{"formula": "BaMoO4", "sg": "C2/m, no. 12", "xc": "DFT-r2SCAN", "formation energy relative to the convex hull [meV per atom]": 65, "atomization energy per atom [eV per atom]": 5.87, "crystal density [g cm⁻³]": 4.39, "experiment": "BaMoO4 (I41/a): density = 4.975 g/cm³ (298 K)"}
{"formula": "ordered Ge0.4375Si0.5625", "sg": "P1, no. 1", "xc": "DFT-r2SCAN", "4s-projected electron count per Ge site in the occupied bands": 1.3, "occupied Ge 4s band centre relative to the VBM [eV]": -9.33, "4p-projected electron count per Ge site in the occupied bands": 2.8, "occupied Ge 4p band centre relative to the VBM [eV]": -3.66, "3p-projected electron count per Si site in the occupied bands": 2.7, "occupied Si 3p band centre relative to the VBM [eV]": -3.85}
{"formula": "CoInIrSc", "sg": "F-43m, no. 216", "xc": "SevenNet-l3i5 (machine-learned potential)", "lowest Γ-point phonon frequency excluding acoustic modes (imaginary reported as negative) [cm-1]": 81.39}
{"formula": "α-Bi2Te3", "case": "pressurized to 4.5 GPa", "xc": "r2SCAN+D3(BJ)", "V/N [Å3/atom]": 31.5, "experiment": "Bi2Te3 (R-3m) at ambient pressure: volume = 33.95 Å³/atom (diffraction)"}
{"formula": "In2O6SnSr", "sg": "R-3, no. 148", "case": "at T = 600 K", "xc": "DFT-r2SCAN", "a-axis κph within one 100 nm crystallite [W/mK]": 3.7, "phonon thermal conductivity in the b direction inside one 100 nm grain [W/mK]": 3.7, "lattice thermal conductivity κL of an individual 100 nm crystallite along the c axis [W/mK]": 1.6}
{"formula": "ScSn2Zn2", "sg": "Cmcm, no. 63", "xc": "DFT-r2SCAN", "dNN(Zn–Zn) [Å]": 2.60, "shortest Zn–Sn bond length [Å]": 2.79, "dNN(Sn–Sn) [Å]": 2.98, "shortest Sc–Sn bond length [Å]": 3.02}
{"formula": "In4GaN5", "sg": "I-4", "xc": "DFT-HSE06", "calculated minimum vertical band gap [eV]": 0.893, "experiment": "Ga0.2In0.8N (alloy, P63mc): band gap = 0.98 eV (film, 10 K, photoluminescence)"}
{"formula": "BCr2InS6", "sg": "Pnma, no. 62", "xc": "r2SCAN+rVV10", "crystal density [g cm⁻³]": 3.93, "energy relative to competing phases [meV per atom]": 20, "atomization energy per atom [eV per atom]": 4.31}
{"formula": "Ag2CdSiTe4", "sg": "I-42m, no. 121", "xc": "r2SCAN+rVV10", "shear modulus G [GPa]": 14, "modulus of elasticity in tension [GPa]": 38}
{"formula": "LaPd5", "sg": "P6/mmm", "case": "(20-21) surface", "xc": "DFT-PBEsol", "surface energy σ [J/m^2]": 1.53}
{"formula": "Au2Cd3", "sg": "R-3m, no. 166", "xc": "DFT-r2SCAN", "lowest Γ-point phonon frequency excluding acoustic modes (imaginary reported as negative) [cm-1]": 26.99}
{"formula": "Au5Cu4V", "sg": "P4/mmm, no. 123", "xc": "DFT-r2SCAN", "enthalpy of formation [eV per atom]": -0.07}